| crystal | symmetry | system | theory | remark | result | expt. |
|---|---|---|---|---|---|---|
| DyMoB4(010) surface | Pbam | top layer B, then B and Dy | r2SCAN meta-GGA | - | outer atoms move out from slab middle (B) -0.17 Å | - |
| C3H5N7O7 | Pc | - | r2SCAN+rVV10 | - | electron mass (at 10° from the normal to the bc plane) 7.3 m_e; electron mass (at 10° from c) 29 m_e | - |
| KNaIn2Br4 | P2/m | - | DFT (PBEsol) | - | formation energy -1.2 eV per atom | - |
| Zr3Cr2Ga6 | Pmmn | - | r2SCAN meta-GGA | - | nearest neighbours (Cr–Ga) 2.58 Å; nearest neighbours (Ga–Ga) 2.59 Å; nearest neighbours (Zr–Ga) 2.74 Å | - |
| Lu on AlGaSb2(110) | - | - | r2SCAN with HSE06 band edges | this method failed a lab check: a barrier's change between two contacts on one III–V crystal; this method failed a lab check: a barrier's change between two nitrides or other such compounds on Si or Ge | electron barrier 0.258 eV; hole barrier 0.590 eV | - |
| Sr4RhAg2 | C2/m | - | r2SCAN meta-GGA | - | electrons per atom (filled shells, Rh 4d) 9.2; band centre from the Fermi level (filled shells, Rh 4d) -1.50 eV; electrons per atom (filled shells, Ag 4d) 9.9; band centre from the Fermi level (filled shells, Ag 4d) -4.91 eV | - |
| Sc2FeRu3C2P2 | Cm | -1.6% biaxial strain parallel to (100) | r2SCAN meta-GGA | - | longest distance from Sc to its first shell of neighbours 2.495 Å; strain normal to the (100) plane 1.757 % | - |
| Ba4Hf3O10 | I4/mmm | - | r2SCAN meta-GGA | - | highest polar longitudinal frequency 683 cm-1 | - |
| AgPdGaF6 | P42nm | - | r2SCAN meta-GGA | - | energy above hull 54 meV/atom; cohesive energy 3.66 eV/atom; density 5.34 g/cm³ | - |
| Ca2Zn10Al | Pnnm | - | r2SCAN meta-GGA | - | plasma frequency 3.96 eV; rms Fermi velocity 6.55 ×10⁵ m/s; resistivity times mean free path 21.7 ×10⁻¹⁶ Ω m²; lowest plasma frequency 3.70 eV; highest plasma frequency 4.23 eV; resistivity times mean free path along best axis 19.7 ×10⁻¹⁶ Ω m² | - |
| La3Ga2Si3 | Cmcm | - | r2SCAN meta-GGA | - | mean Bader basin volume (La) 24.1 Å³; mean Bader basin volume (Ga) 21.3 Å³; mean Bader basin volume (Si) 24.8 Å³ | - |
| 12R-Cs2NaFeF6 | - | - | r2SCAN+U | - | volume 17 Å³ per atom | volume 17.39 Å³/atom (diffraction) |
| chalcopyrite magnesium silicon arsenide | - | - | AMSET without the carriers' screening of phonons (r2SCAN's bands fitted to HSE06's, with spin-orbit coupling) | - | share of polar phonons in the pure crystal's scattering of electrons at 900 K 92 %; ratio of the best axis's peak power factor with electrons at 900 K by AMSET to the worst axis's at that doping 1.5; peak power factor with electrons at 900 K by AMSET along the best axis 36.0 μW/(cm K²); conductivity with 10¹⁹ electrons per cm³ at 900 K by AMSET 88 S/cm; mobility with 10¹⁹ electrons per cm³ at 900 K by AMSET 55 cm²/(V s) | - |
| AlV2Se4 | Fd-3m | - | r2SCAN meta-GGA | - | volume 21 Å³ per atom | - |
| CuAu3Ge | P21/m | - | r2SCAN meta-GGA | - | interband ε2 (0.5 eV) 52; interband ε2 (0.75 eV) 50; interband ε2 (1 eV) 48; interband ε2 (1.25 eV) 44; interband ε2 (1.5 eV) 34; interband ε2 (2 eV) 24 | - |
| RbPtSi | Cmce | - | r2SCAN meta-GGA | - | formation energy -0.6 eV per atom | - |
| C18H12Fe2O7S | P-1 | - | r2SCAN+rVV10 | - | field gradient Vzz (S) 13.4 ×10²¹ V/m²; field gradient's asymmetry (S) 0.97; quadrupole coupling size (S) 22.5 MHz; highest NQR line (S) 12.9 MHz | - |
| ScZr2Ge2 | P4/mbm | - | r2SCAN meta-GGA | - | mean interband ε2 from 800 to 2500 nm 30 | - |
| FrEuSb | P4/nmm | - | r2SCAN+rVV10 shifted to the HSE06 gap | - | refractive index at long wavelengths 2.53; electronic permittivity 6.38; refractive index at 589 nm 2.41; birefringence at long wavelengths 0.036; birefringence at 589 nm 0.129; onset of direct absorption at 1 per μm 1.67 eV | - |
| BaAgScTe2Se | Cmcm | - | r2SCAN+rVV10 | - | electrons per atom (filled shells, Ag 4d) 9.8; band centre from the valence band top (filled shells, Ag 4d) -4.38 eV; electrons per atom (filled shells, Ba 5p) 6.0; band centre from the valence band top (filled shells, Ba 5p) -13.44 eV; electrons per atom (filled shells, Sc 3d) 1.6; band centre from the valence band top (filled shells, Sc 3d) -2.44 eV | - |
| Na6MnBr6Cl2 | Fm-3m | - | r2SCAN+U+rVV10 | - | magnetic moment 0.0 μB per atom | - |
| C16H20N2O2 | P21 | - | r2SCAN+rVV10 | - | electrons per atom (filled shells, N 2p) 3.2; band centre from the valence band top (filled shells, N 2p) -6.16 eV | - |
| TlPdInCl6 | P312 | - | r2SCAN+rVV10 | - | energy above hull 49 meV/atom; cohesive energy 3.05 eV/atom; density 4.15 g/cm³; formation energy with spin-orbit coupling -1.103 eV/atom | - |
| Sc2Zn3Al | P63/mmc | neutral Zn vacancy (VZn), 36-atom supercell | DFT-LDA | - | density of states within about 0.4 eV of the Fermi level 0.832 states/eV per atom | - |
| Cu3MnSe4 | I-42m | - | r2SCAN meta-GGA | - | density 5.54 g/cm³ | - |
| Cd3HgSSe3 | P3m1 | - | r2SCAN meta-GGA | - | formation energy -0.6 eV per atom | - |
| Hf3Nb5Ru4 | I4/mmm | - | SevenNet-l3i5 (machine-learned potential) | without LO-TO splitting | highest zone-center phonon 166 cm⁻¹ | - |
| AgSb2Te3 | Immm | - | r2SCAN+rVV10 | - | formation energy 0.0 eV per atom | - |
| Li2CuSiS4 | Pmn21 | - | r2SCAN meta-GGA | - | volume 19 Å³ per atom | - |
| BaLaTe4 | C2/m | - | r2SCAN+rVV10 | - | rms displacement along one axis at 0 K (Ba) 0.042 Å; rms displacement along one axis at 0 K (La) 0.039 Å; rms displacement along one axis at 0 K (Te) 0.043 Å | - |
| LuNi2B2C | I4/mmm | - | MS2 | - | lattice constant a 3.437 Å; lattice constant c 10.512 Å | a = 3.464, c = 10.631 Å (diffraction) |
| Mo2CoB2(013) surface | Immm | NSP calculation | r2SCAN meta-GGA | - | work function 4.7 eV | - |